Simulation summary

ordered Ga0.2Al0.8Sb [Imm2], Mg-on-Al substitution (Mg_{Al}), site 4d at 0 0.2 0.0, in the growth that favours it most
functional: r²SCAN+rVV10 with HSE06 band edges
formation energy with Fermi level in mid gap: 0.17 eV

HSeF [P1]
functional: r²SCAN+rVV10
states at the Fermi level: 0.003 per eV per atom

Ga2GeSe [I-42d], at 4 GPa
functional: DFT-HSE06
calculated smallest direct gap: 1.506 eV

Ca2PdIn6 [P-3m1]
functional: DFT-r2SCAN
nearest neighbours (Pd–In): 2.75 Å
nearest neighbours (Ca–In): 3.36 Å

NbW2Mo [Fm-3m]
functional: DFT-r2SCAN
states at Fermi level with spin-orbit coupling: 0.44 per eV per atom

Li2O2 [P-62m]
functional: DFT-HSE06
calculated band gap: 4.23 eV
expt.: Li2O2 (P63/mmc): optical gap = 3.0 eV (powder, 295 K, UV/Vis diffuse reflectance)

TlV3O8 [P21/m], at 300 K
functional: DFT-r2SCAN
frequency below which heat is carried (50%): 115 cm-1
frequency below which heat is carried (90%): 478 cm-1

barytocalcite Ba0.5Ca0.5CO3, Tb-on-Ca substitution (Tb_{Ca}), in the growth that favours it most
functional: r²SCAN with HSE06 band edges
formation energy with Fermi level in mid gap: 0.65 eV

Sc20O19 [I4/m], (120) surface
functional: DFT-r2SCAN
remark: on (120), next to Sc
barrier to splitting adsorbed CH4 in r2SCAN: 0.96 eV
barrier to splitting gaseous CH4 in r2SCAN: 0.81 eV
energy of CH4's fragments side by side in r2SCAN: -1.03 eV
transition-state energy for splitting CH4 in r2SCAN: 0.81 eV

PdSiS3 [C2/m]
functional: r²SCAN+rVV10
energy above hull: 16 meV/atom
cohesive energy: 4.32 eV/atom
density: 3.70 g/cm³

Hf4Co2NiPt [Pm], at 5 GPa
functional: DFT-r2SCAN
density of states within about 0.2 eV of the Fermi level: 0.651 states/eV per atom

NiIr2F9 [P321], (01-12) surface, IrF3 termination above F
functional: DFT-r2SCAN
moment within spheres of topmost atoms (Ni): 1.67 μB

HgIn4P4S [R3m]
functional: r²SCAN and r²SCAN+rVV10
electronic permittivity: 9.48
ionic permittivity: 4.96
refractive index: 3.08
birefringence: 0.044
reflectance below the gap: 0.260
electronic polarisability: 45.0 Å³ per formula unit

ordered Mg0.5Cd0.5S0.5Se0.5 [P3m1], at 1 GPa
functional: TASK
calculated band gap: 2.83 eV

Ce3NiPt2Pb2Sn [Amm2]
functional: DFT-r2SCAN
magnetisation: 0.17 T
spin polarisation at Fermi level: 42 %

ordered Hf0.5Ti0.5O2 [P21212]
functional: DFT-r2SCAN
highest phonon frequency: 803 cm-1
mean phonon frequency: 370 cm-1
Debye temperature of the mean phonon frequency: 710 K
widest phonon gap: 21 cm-1
zero point energy: 68.9 meV/atom
isochoric specific heat at 298 K: 0.389 J/(g K)

Na3CeCl7 [Cm]
functional: r²SCAN+rVV10
nearest neighbours (Ce–Cl): 2.63 Å
nearest neighbours (Na–Cl): 2.70 Å

SrCaY2In4 [R-3m]
functional: DFT-r2SCAN
reflectance (450 nm): 65 %
reflectance (550 nm): 64 %
reflectance (633 nm): 59 %
reflectance (650 nm): 58 %

B2S3 [Cmc21], -0.5% uniaxial strain along [100]
functional: DFT-r2SCAN
lattice constant a: 9.535 Å
lattice constant b: 5.676 Å
lattice constant c: 5.290 Å
density: 2.733 g/cm³
mean distance to the nearest neighbour: 1.896 Å
shortest distance from B to its first shell of neighbours: 1.866 Å
expt.: unstrained B2S3 (monoclinic, P21/c): density = 1.95 g/cm³ (directly measured density)

NbNi7 [P-6m2]
functional: SevenNet-l3i5 (machine-learned potential)
remark: without LO-TO splitting
highest zone-center phonon: 287 cm⁻¹

BiInS2 [R3m]
functional: r²SCAN+rVV10
isochoric specific heat at 298 K: 0.248 J/(g K)

YGaSnSi [P4/mmm]
functional: SevenNet-l3i5 (machine-learned potential)
remark: without LO-TO splitting
highest zone-center phonon: 246 cm⁻¹

HgGaF5 [C2/c]
functional: DD-RSH-CAM with spin-orbit coupling
calculated excess of the least direct gap over the band gap by DD-RSH-CAM: 0.02 eV

MoIn [P21/m]
functional: rMS-RPBEl
volume: 18.6 Å³ per atom